PET-OMat-S (machine-learned potential) gives SnGe3Si10 (R3m) (-2% biaxial strain in the (0001) plane) an average volume per atom of 21.3 A^3/atom.
DFT-PBEsol gives CoNiSi2Ti2 (R3m) an average volume per atom of 14.3 A^3/atom.
PET-OMAD-S+D3(BJ) (machine-learned potential) predicts that C20H8N2S4 (P21) (at 1.5 GPa) has an average volume per atom of 10.4 A^3/atom. Experimentally, C20H8N2S4 (P21) at ambient pressure has a volume of 12.16 Å³/atom (298 K, diffraction).
DFT (r2SCAN) predicts that BTi (P21/m) has an average volume per atom of 10.6 A^3/atom. Experiment gives BTi (Pnma) a volume of 10.67 Å³/atom (diffraction).
DFT (r2SCAN) gives Al2Ca3Co5Si5 (Imm2) an average volume per atom of 15.6 A^3/atom.
DFT (r2SCAN) predicts that Mg2PdPtSi4Sr2 (C222) has an average volume per atom of 19.6 A^3/atom.
HSE06+D3 predicts that CoGaS5Ta (P3m1) has an average volume per atom of 17.4 A^3/atom.
DFT (r2SCAN) predicts that GaRu2Y5 (I4/mcm) has an average volume per atom of 24.4 A^3/atom.